Simulation summary

Formula; Space group; Functional; Remark; Formation energy [eV/atom]; measured
orthorhombic Pt₄CuZn₈; Pmm2, orthorhombic; DFT-r2SCAN; -; -0.40; -
tetragonal Hf₈Pd₃Ag; P4/mmm, tetragonal; DFT-r2SCAN; -; -0.41; -
Fe3Ni12Rh; P4/mmm; DFT-r2SCAN; -; -0.09; -
TiTaCrIr; F-43m; DFT-r2SCAN; -; -0.49; -
triclinic HgIn₂HfBr₆; P1, triclinic; r²SCAN+rVV10; -; -1.07; -
orthorhombic BWO; Aea2, orthorhombic; SCAN; doubtful: it includes the strain energy of another functional's geometry; -1.80; Bi2WO6 (Pca21): formation enthalpy = -1441 kJ/mol (oxide-melt solution calorimetry)
Ca3TeO6; P21/c; r²SCAN+rVV10; -; -2.69; -
monoclinic Mg₂TiNbN₄; P2/m, monoclinic; DFT-r2SCAN; -; -1.40; -
Ba4PdAs; P2/m; r²SCAN+rVV10; -; -0.70; -
orthorhombic TiIrPtAu; Pmmm, orthorhombic; LAK; doubtful: it includes the strain energy of another functional's geometry; -0.49; -
Ta4AlC2; Cmcm; DFT-r2SCAN; -; -0.53; -
triclinic Cu₄ZrO₄; P1, triclinic; DFT-r2SCAN; -; -1.52; -